Simulation summary

At the HSE06 level, Ca2MgBi2 (Cmc2_1) shows an ε_∞ of 11.1, an index of refraction (n) of 3.33, a birefringence δ of 0.052, an electronic zero-frequency reflectivity R(0) of 0.289 and an electronic polarizability α_e of 28.5 Å³ per formula unit.

At the r2SCAN+U and HSE06 level, SrCr2F6 (C2/m) shows an ε_∞ of 2.16, an ionic contribution to the dielectric constant of 4.37, an index of refraction (n) of 1.47, a birefringence δ of 0.038, an electronic zero-frequency reflectivity R(0) of 0.036 and an electronic polarizability α_e of 9.19 Å³ per formula unit.

At the HSE06 level, calcia (CaO) (using the r²SCAN-relaxed structure) (remark: on the structure from r²SCAN) shows an ε_∞ of 3.34. Experiment gives it an electronic permittivity of 3.28 (NaCl type).

At the r2SCAN and PBEsol+U level, AgPd(SO4)2 (C2/m) shows an ε_∞ of 10.6, an ionic contribution to the dielectric constant of 4.69, an index of refraction (n) of 3.26, a birefringence δ of 1.918, an electronic zero-frequency reflectivity R(0) of 0.282 and an electronic polarizability α_e of 28.1 Å³ per formula unit.

According to HSE06, Fe3F8·2H2O (P-1) has an ε_∞ of 2.50, an index of refraction (n) of 1.58, a birefringence δ of 0.091, an electronic zero-frequency reflectivity R(0) of 0.051 and an electronic polarizability α_e of 14.7 Å³ per formula unit.

At the HSE06 level, Ca2ZrSnN4 (P2/m) shows an ε_∞ of 6.94, an index of refraction (n) of 2.63, a birefringence δ of 0.312, an electronic zero-frequency reflectivity R(0) of 0.202 and an electronic polarizability α_e of 16.8 Å³ per formula unit.

At the HSE06 level, Ca2YWO6 (P2_1/c) shows an ε_∞ of 4.24, an index of refraction (n) of 2.06, a birefringence δ of 0.029, an electronic zero-frequency reflectivity R(0) of 0.120 and an electronic polarizability α_e of 16.1 Å³ per formula unit.

At the HSE06 level, strontium niobium oxynitride (SrNbO2N) (Ima2) shows an ε_∞ of 7.11, an index of refraction (n) of 2.67, a birefringence δ of 0.818, an electronic zero-frequency reflectivity R(0) of 0.207 and an electronic polarizability α_e of 10.6 Å³ per formula unit.

According to r2SCAN, SnSi2O6 (C2/c) has an ε_∞ of 2.90, an ionic contribution to the dielectric constant of 3.75, an index of refraction (n) of 1.70, a birefringence δ of 0.011, an electronic zero-frequency reflectivity R(0) of 0.068 and an electronic polarizability α_e of 10.1 Å³ per formula unit.

At the PBEsol+U level, HfNbO4 (I4_1md) shows an ε_∞ of 5.39, an ionic contribution to the dielectric constant of 27.3, an index of refraction (n) of 2.32, a birefringence δ of 0.075, an electronic zero-frequency reflectivity R(0) of 0.158 and an electronic polarizability α_e of 10.4 Å³ per formula unit.

At the HSE06 level, Ba2NdMoO6 (P-1) shows an ε_∞ of 4.58, an index of refraction (n) of 2.14, a birefringence δ of 0.032, an electronic zero-frequency reflectivity R(0) of 0.132 and an electronic polarizability α_e of 20.4 Å³ per formula unit.

According to HSE06, CsHf2(PO4)3 (R-3c) has an ε_∞ of 2.79, an index of refraction (n) of 1.67, a birefringence δ of 0.039, an electronic zero-frequency reflectivity R(0) of 0.063 and an electronic polarizability α_e of 23.6 Å³ per formula unit.

According to r2SCAN, alpha-Bi(SeO3)Cl has an ε_∞ of 4.08, an ionic contribution to the dielectric constant of 16.5, an index of refraction (n) of 2.02, a birefringence δ of 0.190, an electronic zero-frequency reflectivity R(0) of 0.114 and an electronic polarizability α_e of 13.7 Å³ per formula unit.

According to r2SCAN and r2SCAN+rVV10, GeSbF5 (P1) has an ε_∞ of 2.81, an ionic contribution to the dielectric constant of 9.58, an index of refraction (n) of 1.68, a birefringence δ of 0.094, an electronic zero-frequency reflectivity R(0) of 0.064 and an electronic polarizability α_e of 9.97 Å³ per formula unit.

At the HSE06 level, Ba2TiOF6 (Cc) shows an ε_∞ of 2.63, an index of refraction (n) of 1.62, a birefringence δ of 0.135, an electronic zero-frequency reflectivity R(0) of 0.056 and an electronic polarizability α_e of 12.9 Å³ per formula unit.

According to r2SCAN, SrZnTi2O6 (C2/c) has an ε_∞ of 3.74, an ionic contribution to the dielectric constant of 8.76, an index of refraction (n) of 1.93, a birefringence δ of 0.058, an electronic zero-frequency reflectivity R(0) of 0.101 and an electronic polarizability α_e of 16.5 Å³ per formula unit.

At the r2SCAN and r2SCAN+rVV10 level, CsErZnSe3 (Cmcm) shows an ε_∞ of 5.06, an ionic contribution to the dielectric constant of 5.28, an index of refraction (n) of 2.25, a birefringence δ of 0.303, an electronic zero-frequency reflectivity R(0) of 0.148 and an electronic polarizability α_e of 24.0 Å³ per formula unit.

According to HSE06, 4H-BaSrMn2O6 has an ε_∞ of 5.41, an index of refraction (n) of 2.33, a birefringence δ of 0.276, an electronic zero-frequency reflectivity R(0) of 0.159 and an electronic polarizability α_e of 17.4 Å³ per formula unit.

According to r2SCAN and r2SCAN+rVV10, CH5ClNO3PZn (P2_1/c) has an ε_∞ of 2.67, an ionic contribution to the dielectric constant of 2.98, an index of refraction (n) of 1.63, a birefringence δ of 0.017, an electronic zero-frequency reflectivity R(0) of 0.058 and an electronic polarizability α_e of 12.0 Å³ per formula unit.

At the r2SCAN level, Zr2NiRuBi2 (I-42d) shows an ε_∞ of 19.6, an ionic contribution to the dielectric constant of 8.20, an index of refraction (n) of 4.43, a birefringence δ of 0.026, an electronic zero-frequency reflectivity R(0) of 0.399 and an electronic polarizability α_e of 26.1 Å³ per formula unit.

According to r2SCAN and r2SCAN+rVV10, Pt2SnO6 (C2/m) has an ε_∞ of 6.06, an ionic contribution to the dielectric constant of 3.51, an index of refraction (n) of 2.46, a birefringence δ of 0.939, an electronic zero-frequency reflectivity R(0) of 0.178 and an electronic polarizability α_e of 16.2 Å³ per formula unit.

At the r2SCAN+U+rVV10 and HSE06 level, InVSbF6 (P3) shows an ε_∞ of 3.07, an ionic contribution to the dielectric constant of 13.1, an index of refraction (n) of 1.75, a birefringence δ of 0.083, an electronic zero-frequency reflectivity R(0) of 0.075 and an electronic polarizability α_e of 14.2 Å³ per formula unit.

According to HSE06, SrCuSeF (P4/nmm) has an ε_∞ of 4.97, an index of refraction (n) of 2.23, a birefringence δ of 0.331, an electronic zero-frequency reflectivity R(0) of 0.145 and an electronic polarizability α_e of 9.86 Å³ per formula unit.

At the r2SCAN level, dysprosium titanate (Dy2Ti2O7) (Fd-3m) shows an ε_∞ of 5.42, an index of refraction (n) of 2.33, a birefringence δ of 0.000, an electronic zero-frequency reflectivity R(0) of 0.159 and an electronic polarizability α_e of 18.2 Å³ per formula unit. As measured, Dy2Ti2O7 (Fd-3m) has an electronic permittivity of 5 (parameter of oscillator fit to infrared reflectivity).